r2SCAN + spin-orbit coupling run on rhombohedral Sn2Rb2O3 (space group R-3m), negative charge carriers (e⁻) finished: S (300 K, doping 1e+18 cm⁻³) = -367 uV/K, S (300 K, doping 1e+19 cm⁻³) = -186 uV/K, S (300 K, doping 1e+20 cm⁻³) = -80 uV/K, S (300 K, doping 1e+21 cm⁻³) = -27 uV/K
DFT (PBEsol) run on Zr3Ni4Si3Ge (space group Imm2) finished: computed band-gap energy = 0.00 eV
r2SCAN with HSE06 band edges run on monoclinic PrLiO2 (space group P2_1/c), Fe_Li (remark: further charges may be stable) finished: ZPL position for electron capture by a center of charge +2 = 2.79 eV, Franck–Condon shift for electron capture at charge +2 = 1.04 eV, mean phonon energy ħω for electron capture at q = +2 = 59 meV, Huang–Rhys factor S (lower bound, electron capture, q = +2) = 17.5, PL band maximum ħω_max for radiative capture of a CBM electron in charge state +2 = 1.75 eV
r2SCAN+rVV10 run on cubic ZnLiN (space group F-43m) finished: energy of cohesion = 3.12 eV atom⁻¹
DFT (r2SCAN) run on monoclinic Zn3PtMg (space group P2_1/m) finished: bulk modulus = 90 GPa
DFT (r2SCAN) run on hexagonal SnTiHfC (space group P-6m2) finished: density of states at the Fermi level = 0.41 per eV per atom
DFT (r2SCAN) run on Mg3Ga2Sn (space group P4/mmm) finished: real relative permittivity (n² − k²) at 633 nm = -12, imaginary part of the relative permittivity at 633 nm = 17
SevenNet-0 (machine-learned potential) run on tetragonal NiInLa2B2N2 (space group P-4m2) finished: volume = 14.0 Å3/atom
DFT (r2SCAN) run on rhombohedral Li2HCl (space group R-3m), (11-20) surface, 15.0 Å thick finished: minimum interatomic distance = 1.915 Å
hybrid DFT (HSE06) run on Rb3KAg2P2 (space group Pm) finished: computed smallest direct band-gap energy Eg,dir = 1.82 eV, computed electronic band gap Eg with SOC included = 1.81 eV
DFT (r2SCAN) run on tetragonal CuNbTi (space group P4/nmm) finished: formation enthalpy = -0.07 eV atom⁻¹
DFT (r2SCAN) run on tetragonal NaHS (space group I4/m), -1.2% (001) biaxial strain finished: minimum optical phonon frequency ω_min at the Γ point (imaginary modes negative) = 39.77 cm-1, direction-averaged optical dielectric constant = 3.311, n_avg (long-wavelength limit, mean over directions) = 1.820, optical anisotropy Δn (ne − no) = -0.098
DFT (r2SCAN) run on CaMg2Si2 (space group P4/mmm) finished: total magnetic moment per atom = 0.00 μ_B/atom
DFT (r2SCAN) run on hexagonal CrHf2B6 (space group P6/mmm) finished: 5d-projected electron count per Hf site in the occupied bands = 3.0, DOS-weighted average of E − EF over occupied Hf 5d states = -4.23 eV, 3d-projected electron count per Cr site in the occupied bands = 4.9, DOS-weighted average of E − EF over occupied Cr 3d states = -2.51 eV, 2p-projected electron count per B site in the occupied bands = 2.5, DOS-weighted average of E − EF over occupied B 2p states = -5.22 eV
MACE-MPA-0 (machine-learned potential) run on orthorhombic Mo3Nb2Ti (space group Cmm2) finished: minimum optical phonon frequency ω_min at the Γ point (imaginary modes negative) = 54.94 cm-1
r2SCAN with HSE06 band edges run on tetragonal Ge3O4 (space group P4_2/mbc), V_Ge, Wyckoff site 8h, x = 0.15, y = 0.17, z = 0, growth conditions giving the lowest defect formation energy (remark: further charges may be stable) finished: formation energy (charge -2, Fermi level at VBM) = 3.99 eV
PET-MAD (a learned potential that was trained on r2SCAN), at its own relaxed structure and not DFT's run on hexagonal Lu5Ge3 (space group P6_3/mcm) finished: formation enthalpy = -0.84 eV atom⁻¹ [measured: formation enthalpy = -745 kJ/mol (at 298 K)]
DFT (r2SCAN) run on monoclinic Ca2O2F2 (space group C2/m) finished: computed band-gap energy = 4.23 eV
r2SCAN+rVV10 run on tetragonal HgAg2GeSe4 (space group I-42m), (001) surface, a half-occupied layer of Ag termination above 2 Se finished: directionally averaged tensile surface stress = 0.3 N/m
PET-MAD-S 1.6 (machine-learned potential) run on orthorhombic Rb6Fr2TeSe3 (space group Fmm2) finished: polycrystalline shear wave velocity = 1.266 km/s, Debye temperature from elastic constants = 116.4 K
DFT (r2SCAN) run on hexagonal Ru3Sc3GeAs2 (space group P-62m) finished: density of states at the Fermi level = 0.27 per eV per atom
r2SCAN+U run on trigonal NpNiAgO6 (space group P-31c) finished: local magnetic moment on Ag = -0.55 μ_B, local magnetic moment on Ni = 1.41 μ_B, local magnetic moment on Np = 0.03 μ_B, local magnetic moment on O = -0.14 μ_B
DFT (r2SCAN) run on Ba3Ir2H12 (space group P-3m1) (remark: without LO-TO splitting) finished: highest Γ-point phonon frequency = 2055 cm-1
DFT (r2SCAN) run on monoclinic In3Ir2Sr3 (space group C2/m) finished: perceptual lightness L* = 74, a* value = 5, CIELAB b* = 5, C* = 7